First-principles data

- tetragonal CsKSnI4 [I4mm], 119Sn Mössbauer effect: r²SCAN+rVV10 Sn isomer shift relative to CaSnO3 or SnO2 3.84 mm/s, QS(Sn) -0.05 mm/s, zz component of the Sn electric-field-gradient tensor in its principal axis system 0.57 ×10²¹ V/m², tin electric field gradient (EFG) asymmetry parameter 0.00
- orthorhombic Ca2BiTaO6 [Cmc2_1]: r2SCAN n-type DOS effective mass 2.6 m₀, effective conduction band density of states (300 K) 1.1e+20 per cm³, energy offset of the second conduction band from the first 0.56 eV, effective mass of a hole (m*_h) 4.8 m₀, m*_DOS,h 6.6 m₀, 300 K effective density of valence-band states N_V 4.2e+20 per cm³
- Ba2GaGeN [P21/m]: r²SCAN+rVV10 stiffness coefficient c11 87.0 GPa, stiffness coefficient c12 23.5 GPa, stiffness coefficient c13 33.1 GPa, stiffness coefficient c22 106 GPa, stiffness coefficient c23 21.8 GPa, stiffness coefficient c33 71.2 GPa
- monoclinic Cs3ErF6 [C2/m]: r2SCAN first-neighbor distance r(Er–F) 2.15 angstrom, first-neighbor distance r(Cs–F) 2.90 angstrom
- cubic TiVMnFe [F-43m], (331) face: r2SCAN specific surface energy 2.3 J/m2
- trigonal Y2Bi4S9 [P-3c1]: r²SCAN+rVV10 incompressibility 69 GPa
- Ba2Ag3SnSb4 [P-4m2]: r²SCAN+rVV10 DOS at E_F with SOC 0.19 per eV per atom
- tetragonal TbMnSi [P4/nmm], (102) face, outermost layer Si, subsurface Tb and Mn: r2SCAN scalar surface stress ½ Tr f (positive if tensile) 0.6 N/m
- cubic La4Pd12As [Im-3m]: r2SCAN ε_2 at 3 eV excluding the intraband (Drude) term 16, ε_2 at 5 eV excluding the intraband (Drude) term 9.8
- Na3Mg2H7 [I4/mmm]: HSE06 theoretical E_g (direct) 4.43 eV, theoretical band gap with SOC 4.21 eV
- cubic ScNbFe4 [F-43m]: r2SCAN magnetic moment on the scandium atom -0.49 μ_B, magnetic moment on the niobium atom -1.07 μ_B, magnetic moment on the iron atom 2.48 μ_B
- monoclinic Ca2RhSb2 [C2/m]: r²SCAN+rVV10 atomic volume 25 Å³ per atom
- tetragonal SmOBr [P4/nmm], p-type conduction: r²SCAN with spin–orbit coupling Seebeck coefficient (1e+18 cm⁻³ doping, 300 K) 627 μV/K, Seebeck coefficient (1e+19 cm⁻³ doping, 300 K) 430 μV/K, Seebeck coefficient (1e+20 cm⁻³ doping, 300 K) 241 μV/K, Seebeck coefficient (1e+21 cm⁻³ doping, 300 K) 86 μV/K
- rhombohedral NiIn2SnO6 [R3], 600 K: r²SCAN+U median free path ℓ of the phonons that carry heat 39 nm, median v_g (heat carriers) 3.1 km s⁻¹, κ-weighted median phonon relaxation time 10 ps
- Mg5In4 [I4/mmm]: r2SCAN first-neighbor distance r(Mg–In) 3.09 angstrom
- Zr3Se4Te2 [P-3m1]: r²SCAN+D3(BJ) lowest zone-center optical phonon frequency (negative if imaginary) 20.37 cm⁻¹
- 3R delafossite YCuO2: PBEsol (remark: without LO-TO splitting) highest Γ-point phonon frequency 675 cm⁻¹
- tetragonal TaNiPdPt [I-4m2]: r2SCAN mean Bader basin volume V_Bader of Ta 12.4 Å^3, mean Bader basin volume V_Bader of Ni 11.7 Å^3, mean Bader basin volume V_Bader of Pd 15.2 Å^3, mean Bader basin volume V_Bader of Pt 18.1 Å^3
- tetragonal HfMoCu [P4/nmm]: PET-MAD-S 1.6 (machine-learned potential) lowest zone-center optical phonon frequency (negative if imaginary) 72.75 cm⁻¹
- orthorhombic Cs2MgI3Br [Immm]: r²SCAN+rVV10 mean Bader basin volume V_Bader of Cs 39.9 Å^3, mean Bader basin volume V_Bader of Mg 6.4 Å^3, mean Bader basin volume V_Bader of I 53.8 Å^3, mean Bader basin volume V_Bader of Br 38.5 Å^3
- tetragonal Ba2Pd3GaSn4 [P-4m2]: r2SCAN mean Bader basin volume V_Bader of Ba 26.5 Å^3, mean Bader basin volume V_Bader of Pd 24.3 Å^3, mean Bader basin volume V_Bader of Ga 21.1 Å^3, mean Bader basin volume V_Bader of Sn 25.3 Å^3
- CdGaAsS [R3m], S vacancy: DD-RSH-CAM (0/2+) thermodynamic transition level above the valence band edge 0.54 eV, (0/2+) thermodynamic transition level below the conduction band edge 1.09 eV
- cubic Fe [Fm-3m], +0.5% uniaxial strain parallel to [111]: EAM (force field) atomic volume 12 Å³ per atom; vs measured: unstrained Fe (Fm-3m): volume 11.58 Å³/atom (diffraction)
- trigonal Co2Al2Si [P-3m1], -2% uniaxial strain parallel to [0001]: LDA density of states within about 0.2 eV of the Fermi energy 0.590 states/eV per atom, E(ε) − E(0) 4.760 meV atom⁻¹, σ (uniaxial, tension positive) -6.211 GPa